Simulation summary

formula, space group, case, theory, remark, result, experiment
CdSc2S4, P-42m, -, N12, -, CBM effective mass 0.45 mₑ, -
Ta5P4, I4/m, -, r²SCAN, -, nearest-neighbour bond length d(Ta–P) 2.54 angstrom, -
zinc-blende BeTe (110)/tetragonal Ba2PbO4 (001), -, -, r2SCAN+rVV10, -, separation work 0.620 J/m2; minimum distance across the interface d_min 1.45 angstrom; interface dipole 2.04 eV, -
CuAlSn2As4, I-4, -, r²SCAN, -, calculated energy gap 0.2 eV, -
BaCd2P2, P-3m1, -, r2SCAN+rVV10 shifted to the HSE06 gap, -, refractive index extrapolated to infinite wavelength 3.14; optical dielectric constant 9.88; real part of the complex refractive index at 589 nm 3.81; static electronic birefringence 0.064; birefringence at 589 nm 0.015; lowest photon energy with direct absorption coefficient α_dir ≥ 1 μm⁻¹ 1.61 eV, -
La4MgZn2, R-3m, -, r²SCAN, -, interband imaginary permittivity ε″ at 0.5 eV 84; interband imaginary permittivity ε″ at 0.75 eV 49; interband imaginary permittivity ε″ at 1 eV 28; interband imaginary permittivity ε″ at 1.25 eV 24; interband imaginary permittivity ε″ at 1.5 eV 25; interband imaginary permittivity ε″ at 2 eV 22, -
Cu2Nb8O21, C2/m, -, HSE, -, magnetic moment 0.0 Bohr magnetons per atom, -
Fe3Si, P63/mmc, -, r²SCAN, -, Bader partial charge averaged over Fe sites 0.11 e; Bader partial charge averaged over Si sites -0.33 e, -
Mn3O2F4, C2, -, HSE, -, largest magnitude of the magnetisation integrated over one Mn-centred atomic sphere 4.09 μ_B; largest magnitude of the magnetisation integrated over one F-centred atomic sphere 0.11 μ_B, -
Ta3Se4, P63/m, -, r²SCAN, -, real part ε_1 of the complex permittivity for 633 nm light 12; ε″(633 nm) 13, -
HgAl2Te4, Pmn21, -, r²SCAN, -, atomic volume 33 Å³/atom, -
Ta2AlC, R3m, "(11-20) surface plane, 4.6 Å thick film", GGA-PBEsol, -, surface energy σ 3.0 J/m2, -
AgZnGa2, C2/c, -, r²SCAN, -, unscreened Drude plasma energy 6.94 eV; lowest bare plasma energy over all polarisations 6.19 eV; energy of the lowest plasmon mode 12.67 eV; negative of the ratio of the real to the imaginary part of the permittivity at 633 nm 0.87; solar absorptance of an opaque sample 22 %; VLT (10 nm film) 13 %, -
Sn3ZnO4, Amm2, "two-dimensional (2D) nanosheet, 2-layer", r2SCAN+D3(BJ), -, cleavage energy E_cl 0.4 J/m2, -
CdGaAlS4, I-4, -, r²SCAN, -, atomic volume 23 Å³/atom, -
NaB15, I212121, -, r²SCAN, -, K_0 202 GPa, -
La2Pd3CuP4, P-4m2, -, r²SCAN, -, resistivity–mean free path product along the worst axis 46.1 ×10⁻¹⁶ Ω m², -
Pt5Au4, I4/mmm, "neutral Pt-on-Au antisite, 27-atom cell, Pt-rich", r2SCAN+rVV10, -, formation energy E_f 0.2 eV, -
BaSrIr2N2, P-4m2, -, r²SCAN, -, position of the reflectivity dip 550 nm; R at the reflectance dip 36 %, -
monoclinic PbCrO4, -, using the r²SCAN-relaxed structure, CAM-B3LYP, -, calculated E_g^dir 5.80 eV, "band gap = 2.3 eV (monazite, monoclinic P21/n, optical absorption)"
As–S glass (26 at.% As and 74 at.% S), -, -, r2SCAN+rVV10, a learned potential made the glass; this method failed its lab check; its conductivities tend to be low, Allen–Feldman κ at 100 K 0.150 W/(m K); Allen–Feldman κ at 150 K 0.163 W/(m K); Allen–Feldman κ at 200 K 0.169 W/(m K); Allen–Feldman κ at 250 K 0.172 W/(m K); Allen–Feldman κ at 400 K 0.176 W/(m K); Allen–Feldman κ at 500 K 0.177 W/(m K), -
MgSeO4, Pnma, -, r²SCAN, -, Fröhlich α (electrons) 2.75; electron polaron binding energy E_p 162 meV; electron polaron effective mass 0.96 mₑ; dimensionless Fröhlich hole–phonon coupling constant 6.22; average longitudinal optical (LO) phonon energy 57 meV, -
AlZn3, Pm-3m, same cell size and shape as AlPd3, PET-OMat-S (machine-learned potential), without LO-TO splitting, maximum zone-center phonon frequency (no LO-TO splitting) 244 cm-1, -
Ca2Ni3O8, C2/m, "(310) surface plane, terminated by O over O and Ni", r2SCAN+U, -, "O surface-atom displacement along the outward normal, referenced to the slab center -0.80 angstrom", -